DFT results

Q: What does PBEsol, quasi-harmonic to first order, at constant pressure, with the electrons' part, if any give for AcPd5P3 in Cmcm?
A: The C_p at room temperature (PBEsol) is 217.8 J/(mol K).

Q: What does r2SCAN, harmonic, at constant volume give for Zr3Ni3Sb4 in I-43d?
A: The harmonic vibrational heat capacity at 298 K calculated with r2SCAN is 236 J/(mol K).

Task: estimate the PET-OMAD-S (machine-learned potential) result for orthorhombic HfFeSi in Pnma.
Answer: softest optical mode frequency at q = 0 (negative if unstable) 101.9 cm-1, mean coefficient of linear thermal expansion at room temperature 7.664 10⁻⁶/K, macroscopic Grüneisen parameter at room temperature 1.578, Cp (300 K) 67.20 J/(mol K) and S_298.15 81.72 J/(mol K)

Q: What does PBEsol, harmonic give for tetragonal CsTlI2 in P4/mmm (element: Tl)?
A: The top-to-bottom frequency ratio of the lowest-lying gap in the PBEsol phonon spectrum (1 when there is no gap) is 1, the ZPE (PBEsol) is 8.8 meV per atom, the PBEsol vibrational entropy S_vib at 298 K is 257.2 J/(mol K), the harmonic lattice specific heat at 298 K computed with the PBEsol functional is 99.2 J/(mol K), the normalized first moment of the Tl partial phonon DOS (PBEsol) is 28 cm-1 and the PBEsol rms displacement of Tl along one axis at 298 K is 0.286 Å.

Task: estimate the PET-OMAD-S (machine-learned potential) result for tetragonal AgPt in P4/mmm.
Answer: mean coefficient of linear thermal expansion at room temperature 12.49 10⁻⁶/K, macroscopic Grüneisen parameter at room temperature 2.633, Cp (300 K) 49.74 J/(mol K) and S_298.15 79.82 J/(mol K)

Q: What does PBEsol, harmonic give for trigonal BaCa2Bi2 in P-3m1 (element: Ca)?
A: The top-to-bottom frequency ratio of the lowest-lying gap in the PBEsol phonon spectrum (1 when there is no gap) is 1.29, the ZPE (PBEsol) is 18.7 meV per atom, the PBEsol vibrational entropy S_vib at 298 K is 235.0 J/(mol K), the normalized first moment of the Ca partial phonon DOS (PBEsol) is 152 cm-1, the average force constant of the Ca atoms from DFT-PBEsol is 58 N/m and the PBEsol rms displacement of Ca along one axis at 0 K is 0.0568 Å.

Task: estimate the self-consistent phonons (a learned potential corrected by r2SCAN, on DFT's structure as the potential relaxed it when warm) result for ThZrF8 in P-4 (temperature: 300).
Answer: lattice vibrational entropy at room temperature (SCPH, ML force field corrected to r2SCAN) 234 J/(mol K) and onset temperature of phonon stability (SCPH, ML potential corrected to r²SCAN) 0.0 K

Task: estimate the PBEsol, quasi-harmonic to first order, at constant pressure, with the electrons' part, if any result for rhombohedral Na2TaNbO6 in R3.
Answer: C_p at room temperature (PBEsol) 198 J/(mol K)

Task: estimate the PET-OMAD-S (machine-learned potential) result for trigonal Pb2CdS2Se in P-3m1.
Answer: S_298.15 271.44 J/(mol K)

Task: estimate the PET-OMAD-S (machine-learned potential) result for δ-HfN.
Answer: mean coefficient of linear thermal expansion at room temperature 5.401 10⁻⁶/K, macroscopic Grüneisen parameter at room temperature 1.495, Cp (300 K) 39.42 J/(mol K) and S_298.15 44.58 J/(mol K)
Experimentally, it has a linear thermal expansion coefficient of 6.9 10⁻⁶/K (293 to 1373 K, porosity 3.1%), a heat capacity of 40.4 J/(mol K) and a standard entropy of 45.2 J/(mol K) (cubic, 298 K).

Task: estimate the PET-OMAD-S (machine-learned potential) result for tetragonal In2AlP2As in I-4m2.
Answer: softest optical mode frequency at q = 0 (negative if unstable) 53.27 cm-1, mean coefficient of linear thermal expansion at room temperature 4.066 10⁻⁶/K, macroscopic Grüneisen parameter at room temperature 0.530, Cp (300 K) 135.24 J/(mol K) and S_298.15 186.96 J/(mol K)

Q: What does PBEsol, quasi-harmonic to first order, at constant pressure, with the electrons' part, if any give for cubic WReO6 in Fm-3m?
A: The C_p at room temperature (PBEsol) is 148.0 J/(mol K).

Task: estimate the PBEsol result for rhombohedral NaNCO in R3m.
Answer: S_298.15 95.44 J/(mol K)
In experiments on NaNCO (R3m), the standard entropy is 96.64 J/(mol K) (298.15 K, critically evaluated thermochemical data).

Task: estimate the PET-OMAD-S (machine-learned potential) result for wurtzite BeO.
Answer: S_298.15 14.872 J/(mol K)
Measurements on it find a standard entropy of 3.37 cal/(mol K) (bromellite, 298 K).

Q: What does a learned potential, harmonic, at constant volume, on a structure that the potential relaxed and DFT didn't give for cubic CuAuBe2 in Fm-3m (element: Au)?
A: The harmonic heat capacity at 298 K by a learned potential is 86.4 J/(mol K).

Task: estimate the PBEsol result for matlockite (PbFCl) in P4/nmm.
Answer: S_298.15 118.08 J/(mol K)
In the lab, PbFCl (P4/nmm) shows a standard entropy of 121.8 J/(mol K) (298 K).

Task: estimate the PBEsol, harmonic result for orthorhombic RbLa2CuTeS3 in Cmcm (element: Rb).
Answer: top-to-bottom frequency ratio of the lowest-lying gap in the PBEsol phonon spectrum (1 when there is no gap) 1.06, ZPE (PBEsol) 26.3 meV per atom, PBEsol vibrational entropy S_vib at 298 K 316.8 J/(mol K), normalized first moment of the Rb partial phonon DOS (PBEsol) 61 cm-1, average force constant of the Rb atoms from DFT-PBEsol 19 N/m and PBEsol rms displacement of Rb along one axis at 0 K 0.0583 Å

Task: estimate the PET-OMAD-S (machine-learned potential) result for rock salt ScN in Fm-3m.
Answer: mean coefficient of linear thermal expansion at room temperature 7.877 10⁻⁶/K, macroscopic Grüneisen parameter at room temperature 1.643, Cp (300 K) 37.84 J/(mol K) and S_298.15 29.70 J/(mol K)
Measurements on it find a linear thermal expansion coefficient of 8.1 10⁻⁶/K (Debye-Scherrer X-ray diffraction), a heat capacity of 37 J/(mol K) and a standard entropy of 30 J/(mol K).

Q: What does PET-OMAD-S (machine-learned potential) give for rhombohedral ScAlN2 in R3m?
A: The S_298.15 is 54.20 J/(mol K).

Task: estimate the a learned potential, harmonic, at constant volume, on a structure that the potential relaxed and DFT didn't result for monoclinic LiBH4 in Cc.
Answer: harmonic heat capacity at 298 K by a learned potential 67.8 J/(mol K)
Measurements on LiBH4 (Pnma) find a heat capacity of 82.6 J/(mol K) (298 K).

Task: estimate the PET-OMAD-S (machine-learned potential) result for D022 TiAl3 in I4/mmm (at 3 GPa).
Answer: softest optical mode frequency at q = 0 (negative if unstable) 210.7 cm-1, mean coefficient of linear thermal expansion at room temperature 10.32 10⁻⁶/K, CTE perpendicular to c at room temperature 9.524 10⁻⁶/K, linear expansion coefficient α_∥c at room temperature 11.92 10⁻⁶/K, macroscopic Grüneisen parameter at room temperature 1.479 and Cp (300 K) 88.36 J/(mol K)
Experiment gives TiAl3 (I4/mmm) at ambient pressure a linear thermal expansion coefficient of 13.5 10⁻⁶/K. Experiment gives TiAl3 (I4/mmm) at ambient pressure a linear thermal expansion coefficient of 10.65 10⁻⁶/K (293 to 1143 K) and a heat capacity of 98.38 J/(mol K) (298 K).

Task: estimate the PET-OMAD-S (machine-learned potential) result for hexagonal MoP (at 8 GPa).
Answer: softest optical mode frequency at q = 0 (negative if unstable) 420.4 cm-1, mean coefficient of linear thermal expansion at room temperature 5.544 10⁻⁶/K, CTE perpendicular to c at room temperature 7.173 10⁻⁶/K, linear expansion coefficient α_∥c at room temperature 2.286 10⁻⁶/K, macroscopic Grüneisen parameter at room temperature 1.638 and Cp (300 K) 41.78 J/(mol K)

Task: estimate the a learned potential, harmonic, on a structure that the potential relaxed and DFT didn't result for gamma-Zn3(PO4)2 in P21/c (element: Zn).
Answer: upper-to-lower edge frequency ratio of the lowest phonon band gap (machine-learning potential, 1 if no gap) 1.16, MLIP zero-point energy E_ZPE 86.9 meV per atom, vibrational entropy at 298 K from a machine-learning potential 237 J/(mol K), Zn phonon band center (MLIP) 181 cm-1 and √⟨u²⟩ per Cartesian direction for Zn at T = 298 K (machine-learned force field) 0.095 Å
As measured, Zn3(PO4)2 (phase not stated) has a standard entropy of 237 J/(mol K) (298 K).

Task: estimate the PBEsol, harmonic, at constant volume result for cubic AcRhH3 in Pm-3m.
Answer: harmonic lattice specific heat at 298 K computed with the PBEsol functional 75.5 J/(mol K)

Task: estimate the PBEsol result for anti-NiAs-type NbN.
Answer: softest optical mode frequency at q = 0 (negative if unstable) 176.0 cm-1, mean coefficient of linear thermal expansion at room temperature 4.747 10⁻⁶/K, CTE perpendicular to c at room temperature 6.214 10⁻⁶/K, linear expansion coefficient α_∥c at room temperature 1.811 10⁻⁶/K, macroscopic Grüneisen parameter at room temperature 1.658 and Cp (300 K) 37.18 J/(mol K)
As measured, NbN (phase not stated) has a linear thermal expansion coefficient of 10.1 10⁻⁶/K (293 to 543 K) and a heat capacity of 43.35 J/(mol K) (298 K).

Q: What does PET-OMAD-S (machine-learned potential) give for ZrNi2Si2 in I4/mmm?
A: The softest optical mode frequency at q = 0 (negative if unstable) is 164.7 cm-1, the mean coefficient of linear thermal expansion at room temperature is 9.395 10⁻⁶/K, the macroscopic Grüneisen parameter at room temperature is 1.727, the Cp (300 K) is 110.60 J/(mol K) and the S_298.15 is 127.15 J/(mol K).

Task: estimate the a learned potential, harmonic, on a structure that the potential relaxed and DFT didn't result for K2PtTe2 in Immm (element: Te).
Answer: upper-to-lower edge frequency ratio of the lowest phonon band gap (machine-learning potential, 1 if no gap) 1, MLIP zero-point energy E_ZPE 20.3 meV per atom, vibrational entropy at 298 K from a machine-learning potential 220.5 J/(mol K), Te phonon band center (MLIP) 111 cm-1 and √⟨u²⟩ per Cartesian direction for Te at T = 298 K (machine-learned force field) 0.119 Å

Q: What does PBEsol give for trigonal In2PSb in P3m1?
A: The softest optical mode frequency at q = 0 (negative if unstable) is 32.52 cm-1, the mean coefficient of linear thermal expansion at room temperature is 5.220 10⁻⁶/K, the CTE perpendicular to c at room temperature is 5.584 10⁻⁶/K, the linear expansion coefficient α_∥c at room temperature is 4.491 10⁻⁶/K, the macroscopic Grüneisen parameter at room temperature is 0.609 and the Cp (300 K) is 94.68 J/(mol K).

Task: estimate the PBEsol, quasi-harmonic to first order, at constant pressure, with the electrons' part, if any result for rhombohedral Pr2MgAu5Hg2 in R-3m.
Answer: C_p at room temperature (PBEsol) 259 J/(mol K)

Q: What does r2SCAN, quasi-harmonic to first order, at constant pressure, with the electrons' part, if any give for rock-salt ZrC in Fm-3m?
A: The r2SCAN isobaric heat capacity at room temperature is 38.4 J/(mol K).
Measurements on it find a heat capacity of 38 J/(mol K).

Task: estimate the PBEsol result for cubic K in Im-3m (remark: doubtful).
Answer: mean coefficient of linear thermal expansion at room temperature 63.49 10⁻⁶/K, macroscopic Grüneisen parameter at room temperature 1.196, Cp (300 K) 27.07 J/(mol K) and S_298.15 62.30 J/(mol K)
Experimentally, K (Im-3m) has a linear thermal expansion coefficient of 84 10⁻⁶/K (273 to 373 K, mean linear), a Grüneisen parameter of 1.34 (298 K, from thermal expansion data), a heat capacity of 29.2 J/(mol K) (298 K) and a standard entropy of 64 J/(mol K) (Na type (bcc), 298 K).

Q: What does PBEsol give for LiZnP in F-43m?
A: The mean coefficient of linear thermal expansion at room temperature is 14.86 10⁻⁶/K, the macroscopic Grüneisen parameter at room temperature is 1.332, the Cp (300 K) is 66.09 J/(mol K) and the S_298.15 is 73.29 J/(mol K).